Computed values

Task: estimate the r²SCAN result for Mg14NbSn [Amm2, No. 38].
Answer: heat of formation 0.0 eV per atom

Task: estimate the r²SCAN result for migration of the gallium interstitial in fluorite-type calcium difluoride (1+ charge state).
Answer: migration energy (Em) for three-dimensional transport 1.62 eV

In experiments on As2K3S8Sm (C2/c), the band gap is 2.2 eV (UV/vis/NIR spectroscopy).
Q: What does HSE give for As2K3S8Sm [C2/c, No. 15] (remark: 4f levels left out)?
A: The calculated band gap Eg is 2.8 eV.

Q: What does GGA-PBEsol give for AlCoFe2Sc2 [C2/m, No. 12] ((100) biaxial strain, ε = +2%)?
A: The lattice parameter a is 8.496 Å, the cell parameter along the b axis is 5.015 Å, the c-axis lattice parameter is 4.999 Å, the density is 5.529 g cm⁻³, the mean nearest-neighbour (NN) spacing is 2.590 Å and the min. Co–1NN distance is 2.466 Å.

Q: What does r2SCAN+rVV10 give for cubic GaAs (110) on monoclinic ScAl3N4 (010) [wurtzite (11-20)]?
A: The W_sep is 1.07 J m⁻², the minimum distance across the interface d_min is 1.91 Å and the interface dipole is 1.21 eV.

Task: estimate the r²SCAN result for Hf3Pd [Cmcm, No. 63].
Answer: Re εr at 633 nm wavelength -0.90 and imaginary part of the dielectric function at 633 nm 26

Task: estimate the r²SCAN result for Nb3WRe [Cmcm].
Answer: electron occupation of the 4d subshell per niobium atom 4.2, Nb 4d-band center vs. EF (occupied states) -2.23 eV, electron occupation of the 5d subshell per tungsten atom 5.0, W 5d-band center vs. EF (occupied states) -2.08 eV, electron occupation of the 5d subshell per rhenium atom 5.9 and Re 5d-band center vs. EF (occupied states) -2.50 eV

Task: estimate the r²SCAN result for Ca2Ni4Ge3P [P-4m2].
Answer: free-carrier plasma energy without interband screening 4.57 eV, lowest unscreened intraband plasma energy over electric-field directions 2.35 eV, ħω of the lowest plasmon 16.24 eV, plasmonic figure of merit −ε′/ε″ at 633 nm 0.59, opaque-surface solar absorptance α_sol 38 % and visible light transmittance of a 10 nm film 41 %